Computed values

Br6K2Pt (space group #87) by HSE06 with spin-orbit coupling => theoretical E_g 2.27 eV
CoTe (space group P63/mmc) by DFT-r2SCAN (remark: doubtful: a missing or small moment may come from starting with too little spin, or none) => formation energy per atom 0.06 eV/atom [experiment: formation enthalpy = -37.6 kJ/mol (NiAs type, 298 K)]
Ru, at 3 GPa by PET-OMAD-S (machine-learned potential) => c44 179.5 GPa, Poisson's ratio (Hill) 0.255, polycrystalline longitudinal elastic wave velocity v_l 6.878 km s⁻¹, S-wave velocity of the polycrystalline material 3.943 km s⁻¹, θ_D from elastic constants 551.9 K [experiment: Ru (P63/mmc) at ambient pressure: C44 = 189.1 GPa, longitudinal speed of sound = 6.78 km/s (single crystal, 295 K), Debye temperature = 600 K (0 K); Ru (hcp, P63/mmc) at ambient pressure: Poisson's ratio = 0.25, transverse speed of sound = 3740 m/s, or 3.74 km/s]
Bi2InNaO6 (space group #146) by DFT-r2SCAN => shear modulus 48 GPa, Young's modulus 126 GPa
CaEuP4Ru4 (space group #123) by DFT-r2SCAN => maximum on-site magnetic moment 6.78 μ_B, magnetization 0.47 T, magnitude of the spin polarization at the Fermi level 12 %, energy of the lowest non-ferromagnetic order relative to the ferromagnetic state 1 meV per magnetic atom
Cd2Sb2Sr (space group #164) by PET-OMAD-S (machine-learned potential) => compression modulus 41 GPa
CoVO4 (space group I41md) by r²SCAN+U => formation energy per atom -1.77 eV/atom
CeMgF6 (space group Fm-3m) by r²SCAN+rVV10 => crystallographic density D_x 3.27 g/cm^3, energy above the lowest-energy combination of other phases 64 meV atom⁻¹, cohesive energy 5.32 eV/atom
rock-salt SeSr (space group #225) by DFT-r2SCAN => formation energy per atom -2.38 eV/atom [experiment: formation enthalpy = -385.8 kJ/mol (298 K)]
CuF20Sb2Xe4 (space group #82) by r²SCAN+rVV10 (remark: the magnetic order is undecided) => net spin moment 0.04 μ_B/atom
HfO4Si (space group #5) by revPBE (remark: doubtful: it includes the strain energy of another functional's geometry) => formation energy per atom -2.85 eV/atom [experiment: HfO4Si (hafnon (zircon structure), I41/amd): formation enthalpy = -2050.6 kJ/mol (298 K, drop solution calorimetry)]
Pb2SnSr (space group #156) by DFT-r2SCAN => formation energy per atom -0.43 eV/atom
MnInAs (space group P4/nmm) by DFT-r2SCAN => crystallographic density D_x 5.70 g/cm^3, cohesive energy 3.05 eV/atom, electronic DOS g(E_F) 0.20 per eV per atom
AuRhSn2 (space group #164) by DFT-r2SCAN => formation energy per atom -0.34 eV/atom
MgN2Si (space group #156) by PET-OMAD-S (machine-learned potential) => lowest q = 0 optical phonon frequency ν_opt (minus sign if imaginary) 189.5 cm⁻¹
K2O3Sn2 (space group #199) by HSE06@PBE => theoretical lowest direct band-gap energy E_dir 1.817 eV
NaLi7F8 (space group Fm-3m) by DFT-HSE06 => theoretical E_g 10.80 eV
1T-VTe2 (space group P-3m1), sheet, 4 layers by r²SCAN+D3(BJ) => cleaving energy 0.47 J/m^2
NaCl-type AsSn by DFT-r2SCAN => cell volume per atom 23.8 Å3/atom
Fe2CoAs3 (space group Cmc21) by DFT-r2SCAN => maximum on-site magnetic moment 2.43 μ_B, magnetization 0.00 T, magnitude of the spin polarization at the Fermi level 0.0 %, energy of the lowest non-ferromagnetic order relative to the ferromagnetic state -22 meV per magnetic atom
Na5Li2Hg (space group Pmma) by DFT-r2SCAN => formation energy per atom -0.07 eV/atom
F6LaSb (space group #38) by r²SCAN+rVV10 => cell volume per atom 13.6 Å3/atom
I6K2Sb (space group #14) by r²SCAN+rVV10 => crystallographic density D_x 4.36 g/cm^3, energy above the lowest-energy combination of other phases 35 meV atom⁻¹, cohesive energy 2.38 eV/atom, electronic DOS g(E_F) 0.69 per eV per atom
Mg2N2Sr (space group #164), +0.8% uniaxial strain along [11-20] by r²SCAN+D4 => theoretical E_g 2.42 eV
AlBNP (space group #156) by PET-OMat-S+D3(BJ) (machine-learned potential) => cell volume per atom 11.3 Å3/atom
GeMgN2 (space group #122) by DFT-PBEsol => theoretical E_g 2.60 eV [experiment: GeMgN2 (Pna21): band gap = 4.28 eV (film, optical transmittance)]
MgO3V (space group #9) by r²SCAN+U fit to orders => spin-wave bandwidth (total-energy mapping method) 94 meV, Weiss temperature θ from a fit to spin-configuration energies 98 K, spin-wave stiffness D from energy mapping 120 meV Å²
BaOs2P2 (space group #139) by optB86b-vdW => net spin moment 0.00 μ_B/atom
Mo2O6·H2O (space group #2) by r²SCAN+rVV10 => static ε_r 19.8
AlGa2NP2 (space group #44) by SevenNet-l3i5 (machine-learned potential) => cell volume per atom 16.9 Å3/atom
Ge3MgTe4 (space group #160) by r²SCAN+rVV10 => formation energy per atom -0.28 eV/atom
InS, nanosheet, -2.4% uniaxial strain along a shortest lattice vector by PBE+D3(BJ)+SOC => ionization potential (IP) 6.35 eV